DFT results

La2NiAlO6 (space group P21/c, No. 14) by r²SCAN+U (remark: the magnetic order is undecided) -> net magnetization 0.1 μB per atom
Cd2V2O7 (space group C2/m, No. 12) by r²SCAN+rVV10 -> ΔH_f -2.2 eV per atom
IrTeI (space group P21/m) by r²SCAN+rVV10 -> crystallographic density D_x 8.67 g/cm3, energy relative to competing phases 51 meV per atom, E_coh per atom 4.06 eV per atom
TiC (space group Fm-3m, No. 225), on the lattice of ZrC by PBE -> electronic density of states near the Fermi level (within about 0.2 eV) 0.182 states/eV per atom, ⟨v_F⟩ 5.241 10⁵ m/s
NaPo (space group P63/mmc, No. 194) by PBEsol with the coupling to phonons -> Sommerfeld coefficient 4.35 mJ/(mol K²)
CsNaTe (space group P4/nmm, No. 129) by PBE -> crystallographic density D_x 3.79 g/cm3, energy relative to competing phases -42 meV per atom, E_coh per atom 2.44 eV per atom
Sb2O3 (space group P21/m, No. 11) by r²SCAN+rVV10 -> calculated minimum direct band gap 3.26 eV; vs measured: Sb2O3 (orthorhombic, Pccn): optical gap = 3.3 eV
Ti3InN (space group Pm-3m) by r²SCAN+rVV10 -> crystallographic density D_x 6.18 g/cm3, energy relative to competing phases 27 meV per atom, E_coh per atom 5.45 eV per atom, density of states at the Fermi energy 0.45 per eV per atom; vs measured: density = 6.15 g/cm³ (cubic, X-ray density)
SrGaGeH (space group P3m1, No. 156) by r2SCAN -> net magnetization 0.0 μB per atom
ThOCl (space group P4/nmm) by r2SCAN -> ΔH_f -2.9 eV per atom
AlB2-type YB2 by PBEsol -> crystallographic density D_x 5.173 g/cm3, average nearest-neighbor distance 2.156 Å, lattice parameter a 3.273 Å, c-axis length 3.823 Å, average Y-site bond length (12 nearest neighbors) 2.688 Å; vs measured: density = 5.05 g/cm³ (AlB2 type, calculated from the unit cell), a = 3.304, c = 3.843 Å (polycrystal, X-ray diffraction)
Ge5Te2I2 (space group P-3m1) by r²SCAN+rVV10 -> ΔH_f 0.0 eV per atom
BaFe2O4 (space group Ama2, No. 40), double counting: following, kelvin: 600 by PBEsol+DMFT at 600 K, paramagnetic -> DMFT-calculated electronic gap of the paramagnet 3.9 eV, max. long-lived local moment m_z (DMFT, PM phase) 4.6 μB, maximum instantaneous local moment along a single axis (DMFT) 4.67 μB
NbGe3 (space group I4/mmm, No. 139) by PBEsol -> softest optical mode frequency at q = 0 (negative if unstable) 57.50 1/cm
RbPb(CO3)F (space group P-6m2) by r2SCAN -> ΔH_f -1.9 eV per atom
ScCrF6 (space group Imma, No. 74) by r²SCAN+U -> ΔH_f -3.6 eV per atom
LiBiO3 (space group R3c, No. 161) by r2SCAN -> lowest direct bandgap of the r²SCAN bands used as model input 1.10 eV; vs measured: LiBiO3 (Pccn): optical gap = 1.7 eV (diffuse reflectance)
Cs2AgSbCl6 double perovskite (space group Fm-3m), at 2 GPa by r2SCAN -> harmonic mean of the directional hole effective masses 0.367 m_e
Zr3Ge2 (space group P4/mbm, No. 127) by r2SCAN -> net magnetization 0.0 μB per atom
Al3GaSb4 (space group P-43m, No. 215) by LDA -> mixing energy relative to GaSb and AlSb in the F-43m structure 2.643 meV per atom
Pd2Be (space group I4/mmm) by r2SCAN -> modulus of elasticity in shear 70.1 GPa, Young's modulus 187 GPa
Sr3OI4 (space group P-1, No. 2) by r²SCAN+rVV10 -> crystallographic density D_x 4.50 g/cm3, energy relative to competing phases 69 meV per atom, E_coh per atom 4.01 eV per atom
Li2CuSiP (space group Pmm2, No. 25) by r2SCAN -> calculated E_gap 0.0 eV
Sr2GaTaO6 (space group I4/m, No. 87) by r2SCAN -> atomic volume 12 A^3/atom; vs measured: volume = 12.27 Å³/atom (298 K, diffraction)